| Crystal | Symmetry | Case | Method | Remark | Calculated Eg [eV] | lab value |
|---|---|---|---|---|---|---|
| cubic As1 P1 Pt1 | P2₁3 | - | HSE | - | 1.12 | - |
| tetragonal carbon ditelluride (CTe₂) | P4₂/mnm | at 8 GPa | HSE06+D3(BJ) | - | 0.00 | - |
| monoclinic O6 Se1 Sm2 | P2₁/c | - | HSE | 4f levels left out | 4.85 | - |
| YBO2Se | Cmc21 | - | GW (G0W0@r2SCAN) | - | 4.30 | band gap 3.45 eV (optical) |
| hexagonal Na1 P1 Sn1 | P6₃mc | - | HSE06+D3(BJ) | - | 1.05 | optical gap 0.95 eV (from a Tauc plot for an indirect gap, at an unstated temperature, by diffuse reflectance) |
| orthorhombic Er1 H1 O1 Se1 | Pnnm | - | r2SCAN+rVV10 | 4f levels left out | 2.43 | - |
| tetragonal Hf2 La2 O5 Se2 | I4/mmm | ε_biax = +1.5% in the (001) plane, all other strains zero | revTPSS | - | 2.05 | - |
| cubic cesium cadmium chloride | - | - | GW (G0W0@HSE06) | - | 4.28 | CsCdCl3 (P63/mmc): optical gap 4.75 eV (optical absorption) |
| trigonal Cd1 Ge4 Se1 Te4 | P3m1 | - | r2SCANh | - | 1.24 | - |
| orthorhombic Pb1 Si2 Sn3 | Imm2 | - | GGA-PBEsol | - | 0.00 | - |
| orthorhombic scandium(III) telluride (Sc₂Te₃) | Fddd | at 2 GPa | HSE | - | 0.44 | - |
| tetragonal As4 Be1 Cd1 Ge2 | I4̄ | - | HSE | - | 1.02 | - |
| Lu4TeS5 | Pm | - | DD-RSH-CAM | - | 1.79 | - |
| tetragonal Ca1 Cd1 F4 | I4₁/amd | - | WC | - | 4.43 | - |
| orthorhombic Cl3 Cs2 Na1 | Cmcm | - | HSE | - | 6.23 | - |
| tetragonal ordered Zr₀.₅Ti₀.₅O₂ | I4₁/a | - | HSE | - | 4.88 | Zr0.5Ti0.5O2 (alloy, Pbcn): band gap 3.65 eV (diffuse reflectance at room temperature) |
| orthorhombic strontium plumbate | Pnma | structure from r2SCAN relaxation | mTASK | - | 1.07 | band gap 1.76 eV (optical) |
| α-cobalt orthosilicate | - | - | r2SCAN+U | - | 2.99 | - |
| trigonal Ca1 I1 Ni1 O6 | P312 | - | HSE | - | 2.20 | - |
| La4Te3S | R-3m | - | r2SCAN+rVV10 | - | 0.00 | - |
| trigonal Ga2 In4 S1 Se5 | P3m1 | at 6 GPa | vdW-DF | - | 0.75 | - |
| 2H-copper aluminum oxide | P6₃/mmc | - | DD-r2SCANH with spin-orbit coupling | - | 3.96 | - |
| rhombohedral O9 Sc4 Sr3 | R3 | - | rVV10 | - | 3.42 | - |
| monoclinic Fe1 S8 Zr4 | C2/m | - | HSE | - | 0.00 | - |
| rhombohedral Ni4 O8 Sr1 | R3̄m | - | r2SCANh | - | 1.19 | - |
| tetragonal Co2 Ga1 Ir2 Ti2 Zn1 | P4̄m2 | - | r²SCAN | - | 0.00 | - |
| SrCa5O6 | C2/m | -0.5% biaxial strain in the (001) plane | GW (G0W0@PBEsol) | - | 5.67 | - |
| orthorhombic K1 Se1 Tl1 | Pbcm | - | DD-r2SCANH with spin-orbit coupling | - | 1.48 | - |
| trigonal ordered In₀.₂₅Ga₀.₇₅BSe₂ | P3m1 | - | DFT-LDA | doubtful: the gap is so narrow that the bands may be crossed or inverted | 0.05 | - |
| SrNiIr | Imma | - | r²SCAN | - | 0.00 | - |
| In2GeO2 | I4/mmm | - | AM05 | - | 0.00 | - |
| monoclinic Er2 K3 La1 S6 | C2/m | - | HSE | 4f levels left out | 3.34 | - |